Formula  Symmetry  Case  Theory  Result  experimental value
molybdenum ditelluride  No. 160  -  HSE06+D3  electronic dielectric constant 16.57; frequency of the lowest-lying optic mode at the zone centre 131 cm-1; highest zone-centre phonon wavenumber with the longitudinal-optical (LO) correction 314 cm-1  MoTe2 (2H, P63/mmc): electronic permittivity = 8.4 (along c, from reflectance at 1.6 um, at liquid-nitrogen temperature)
potassium hexafluorozirconate  No. 15  -  r²SCAN  density 3.64 g/cc; energy relative to competing phases -12 meV/atom; atomisation energy per atom 5.10 eV atom⁻¹  density = 3.48 g/cm³ (298 K)
orthorhombic osmium diboride  No. 59  (010) in-plane biaxial strain of -1.2%  GGA-PBEsol  total EPC strength λ 0.474; mean free path l_e of conduction electrons at 300 K 6.719 nm  unstrained OsB2 (orthorhombic, Pmmn): electron–phonon coupling constant = 0.41 (ceramic, by McMillan's formula, heat capacity and Tc)
(10-10) 2H-gallium arsenide surface  -  slab thickness = 10.6 Å  GGA-PBE  surface ionization potential 4.93 eV  GaAs (phase not stated): surface ionisation energy = 5.47 eV (photothreshold)